| compound | unit-cell volume [Å³], measured |
|---|---|
| CsLuW2O8 (P2/c, 24 atoms per cell, diffraction) | 346 |
| MnH9C13NO5 (Imma, 116 atoms per cell, 173 K, diffraction) | 1340 |
| MgH8Cl2O4 (Pbcn, Z = 4, 200 K, diffraction) | 675 |
| La (γ, cI2, Im-3m, 2 atoms per cell, phase stable above 868 C) | 78 |
| InCuSe (F-43m, Z = 4, diffraction) | 194 |
| V3Sn (Pm-3n, 8 atoms per cell, diffraction) | 120 |
| Ti (β, bcc, Im-3m, 2 atoms per cell) | 36 |
| Ca3SiO (Imma, 20 atoms per cell, powder X-ray diffraction) | 420 |
| Ba3PbO (antiperovskite, Pm-3m, Z = 1) | 163 |
| Li2PtH6 (Fm-3m, 36 atoms per cell, 295 K, powder X-ray diffraction) | 310 |
| BiH16C5Br5N2 (P212121, Z = 4, 298 K, diffraction) | 1570 |
| HgBa2CuO4 (tetragonal Hg-1201, P4/mmm, 8 atoms per cell) | 142 |
| Mn2GeSe4 (Pnma, 28 atoms per cell, diffraction) | 654 |
| In2Mo15Se19 (R-3c, hexagonal axes, 216 atoms per cell, diffraction) | 4720 |
| Lu2Cl2C (1T, P-3m1, Z = 1) | 102 |
| CeRh3 (Cu3Au type, Pm-3m, 4 atoms per cell) | 66 |
| CuInSe2 (I-42d, 16 atoms per cell) | 385 |
| Tm (hcp, P63/mmc, 2 atoms per cell, 298 K) | 60 |
| H4C3NO2 (P21/c, 40 atoms per cell, 180 K, diffraction) | 418 |
| MoS2 (2H, P63/mmc, Z = 2) | 106 |
| Tb2O3 (I213, Z = 16, diffraction) | 1230 |
| Sb2Pt (Pa-3, 12 atoms per cell, diffraction) | 265 |
| TiFeO3 (R-3, hexagonal axes, Z = 6, diffraction) | 316 |
| YNiAl (ZrNiAl type, P-62m, 9 atoms per cell) | 165 |